Simulation summary

We ran r2SCAN+rVV10 on a chemically disordered alloy of Zn$_{x}$Cd$_{1-x}$Te (x = 0.625) in P6$_{3}$mc, no. 186 and found that its V/N is 30 Å³/atom. We ran PBEsol on Hf3Fe in Pnma and found that its V/N is 19 Å³/atom. We ran r2SCAN+rVV10 on Rb$_{2}$MgSiS$_{4}$ in Fddd, no. 70 and found that its V/N is 28 Å³/atom. We ran LDA on NaAgGa2Te4 in I-42m and found that its V/N is 31 Å³/atom. As measured, unstrained CrB2 (P6/mmm) has a volume of 7.82 Å³/atom (diffraction). When AlB2-type CrB$_{2}$ in P6/mmm, no. 191 (-1.5% biaxial strain in the (0001) plane) is calculated with LDA, the V/N is 7 Å³/atom. In experiments on Pt3In7 (Im-3m), the volume is 20.95 Å³/atom (293 K, diffraction). We ran r2SCAN on Pt$_{3}$In$_{7}$ in Im$\bar{3}$m, no. 229 and found that its V/N is 21 Å³/atom. We ran r2SCAN+rVV10 on Mg$_{2}$RhBi$_{2}$ in I4$_{1}$/amd, no. 141 and found that its V/N is 24 Å³/atom. We ran r2SCAN+rVV10 on AgCd$_{2}$InS$_{4}$ in Pmn2$_{1}$, no. 31 and found that its V/N is 25 Å³/atom. We ran r2SCAN+rVV10 on Tl2Pu2HfSe6 in C2/m and found that its V/N is 30 Å³/atom. We ran r2SCAN+rVV10 on NaAlTe$_{2}$ in I$\bar{4}$2d, no. 122 and found that its V/N is 33 Å³/atom. We ran r2SCAN+rVV10 on La$_{4}$Si$_{3}$ in I$\bar{4}$3d, no. 220 and found that its V/N is 29 Å³/atom. When Sc$_{3}$InAlN$_{5}$ in R3m, no. 160 is calculated with r2SCAN, the V/N is 11 Å³/atom. When CaMg$_{2}$MoN$_{4}$ in Pmn2$_{1}$, no. 31 is calculated with r2SCAN, the V/N is 14 Å³/atom. When Ca2BiNbO6 in C2/m is calculated with HSE06, the V/N is 14 Å³/atom. We ran r2SCAN on Sc6NiRu2 in Fmmm and found that its V/N is 20 Å³/atom. We ran r2SCAN on Ca3NbO5 in P21/c and found that its V/N is 13 Å³/atom.